## Cs4La3ErS8 (R-3m)
r²SCAN+rVV10 results
E_f: -2.18 eV/atom

## PbCdSn2Se4 (C2/m), +1.5% biaxial strain parallel to (010)
r²SCAN+rVV10 results
mean atomic volume: 26.9 Å3/atom

## Rb2ThF6 (P-62m)
r²SCAN results
electric field gradient Vzz at Rb: 5.23 ×10²¹ V/m²
EFG asymmetry parameter η at the Rb site: 0.00
Rb quadrupolar coupling constant CQ (absolute value): 16.9 MHz
highest Rb NQR frequency: 8.45 MHz
electric field gradient Vzz at Th: -6.83 ×10²¹ V/m²
EFG asymmetry parameter η at the Th site: 0.00

## C10H18N8O14U (P-1)
r²SCAN+rVV10 results
E above hull: 487 meV atom⁻¹
atomization energy per atom: 4.46 eV/atom
D_calc: 2.32 g/cm³
formation energy with SOC: -0.474 eV/atom

## La31SnO32Se8S16 (Cm)
r²SCAN results
mean atomic volume: 20.5 Å3/atom

## Al2Ge4O11 (P-1)
HSE results
theoretical min. direct gap: 4.24 eV

## Ag2Cd3P10 (R3m), Va_Cd defect
r²SCAN with HSE06 band edges results
remark: further charges may be stable
emission FWHM at room temperature for hole capture in charge state -2: 0.21 eV

## La3YFe4O12 (Pm)
HSE results
theoretical electronic band gap: 3.64 eV

## NiPt2Au (P4mm)
r²SCAN results
abs(m_spin) on Ni (SOC): 0.93 Bohr magnetons
total spin magnetization with SOC: 1.36 μB per formula unit

## Ca3CrN3(110) surface (Cmcm), Ca termination above N and Ca
r²SCAN results
work function φ: 2.79 eV

## V5Ge (Cmmm)
r²SCAN results
K0: 187 GPa

## Y5GaS5 (C2/m)
r²SCAN results
interband part of Im ε(ω) at a photon energy of 0.5 eV: 19
interband part of Im ε(ω) at a photon energy of 0.75 eV: 13
interband part of Im ε(ω) at a photon energy of 1 eV: 11
interband part of Im ε(ω) at a photon energy of 1.25 eV: 8.6
interband part of Im ε(ω) at a photon energy of 1.5 eV: 7.2
interband part of Im ε(ω) at a photon energy of 2 eV: 4.6

## ordered Na0.5Li0.5BNH5 (P-1), Va_N defect, Wyckoff 2i, at 0.11 0.76 0.14 in direct coordinates
r²SCAN with HSE06 band edges results
ε(1+/1-) − Ev: 3.49 eV
Ec − ε(1+/1-): 2.07 eV

## Sc2Ir3In (P-3m1)
r²SCAN results
mean Bader effective charge QB of Sc: 1.64 e
mean Bader effective charge QB of Ir: -1.34 e
mean Bader effective charge QB of In: 0.73 e

## SrCa2Zn2Ga2 (R-3m)
optB88-vdW results
theoretical electronic band gap: 0.00 eV

## La8Ga2Sn (C2/m)
r²SCAN results
interband part of Im ε(ω) at a photon energy of 0.5 eV: 85
interband part of Im ε(ω) at a photon energy of 0.75 eV: 59
interband part of Im ε(ω) at a photon energy of 1 eV: 47
interband part of Im ε(ω) at a photon energy of 1.25 eV: 39
interband part of Im ε(ω) at a photon energy of 1.5 eV: 34
interband part of Im ε(ω) at a photon energy of 2 eV: 23

## KRuTeO6 (P312)
r²SCAN results
E above hull: 0.0 meV atom⁻¹
atomization energy per atom: 4.23 eV/atom
D_calc: 4.33 g/cm³
formation energy with SOC: -1.280 eV/atom

## Ti3Cu2Ga4 (C2/m)
r²SCAN results
product of resistivity and electron mean free path along the least favourable axis: 31.1 ×10⁻¹⁶ Ω m²

## Pd9Cu2Bi (P4/mmm)
r²SCAN results
electronic density of states at the Fermi level N(EF): 0.85 per eV per atom

## diamond(110)–PtGa2 interface
r²SCAN with HSE06 band edges results
remark: this method failed its lab check
φBn: 4.22 eV
φBp: 1.08 eV

## NaPrTe2 (Fd-3m)
r²SCAN and r²SCAN+rVV10 results
static k value: 15.6

## LaPd2Ge2 (I4/mmm)
r²SCAN results
electron–phonon mass-enhancement parameter λ: 0.67
partial λ of the lowest three phonon branches relative to λ_tot: 51 %
Tc: 2.2 K
Tc (anisotropic): 2.4 K
McMillan Tc: 2.4 K
critical temperature Tc estimated with the Allen–Dynes equation: 2.5 K
experiment: electron–phonon coupling constant 0.45 (polycrystal, by McMillan's formula, McMillan formula from Tc and calorimetric Debye temperature), superconducting temperature 1.1 K (at the onset of the transition, from the heat capacity, on a polycrystal)

## Ba2BiSnTe5 (Cmc21)
r²SCAN+rVV10 results
electric field gradient Vzz at Bi: -19.8 ×10²¹ V/m²
EFG asymmetry parameter η at the Bi site: 0.45
Bi quadrupolar coupling constant CQ (absolute value): 202 MHz
highest Bi NQR frequency: 33.1 MHz
electric field gradient Vzz at Sn: -9.02 ×10²¹ V/m²
EFG asymmetry parameter η at the Sn site: 0.90

## Ba2MgAl3Sn4 (P-4m2)
r²SCAN results
electronic density of states at the Fermi level N(EF): 0.28 per eV per atom

## Ag2NiSn (P4/mmm)
HSE results
remark: doubtful: it includes the strain energy of another functional's geometry
E_f: 0.06 eV/atom

## K4GeSe4 (P-43n), interstitial Se
HSE results
ε(2+/1+) − Ev: 0.53 eV
Ec − ε(2+/1+): 2.70 eV
ε(1+/0) − Ev: 0.67 eV
donor ionization energy (1+/0): 2.57 eV
ε(0/2-) − Ev: 3.10 eV
Ec − ε(0/2-): 0.13 eV

## palladium hydride (Pbam)
r²SCAN results
K0: 154 GPa
experiment: PdH (Fm-3m): bulk modulus 130 GPa (298 K, DAC XRD compression)

## Pb3Te2Cl2 (C2/m)
r²SCAN+rVV10 shifted to the HSE06 gap results
principal index of refraction at λ = 589 nm with vibration direction 32° from c: 2.96
refractive index at 589 nm in a direction 16° from the a axis: 4.12
refractive index for 589 nm light polarised parallel to the b-axis: 5.03

## Y5CuSe4 (C2/m)
r²SCAN results
ε1 at 633 nm: -2.5
imaginary part of the dielectric function at 633 nm: 7.5

## In6N3PAs2 (P3m1), P3m1 order with 17% unlike pairs
GGA-PBEsol results
DOS within ~0.4 eV of EF: 0.132 states/eV per atom
E − E(P3m1 order, 33% unlike pairs): -10.75 meV atom⁻¹

## galena (lead sulfide), -2% biaxial strain parallel to (111)
GGA-PBEsol results
mean atomic volume: 25.2 Å3/atom
experiment: unstrained PbS (Fm-3m): volume 26.06 Å³/atom (250 K, diffraction)

## Lu5Si3 on 6H-SiC(0001)
r²SCAN with HSE06 band edges results
remark: this method failed its lab check
φBn: 1.17 eV
φBp: 1.74 eV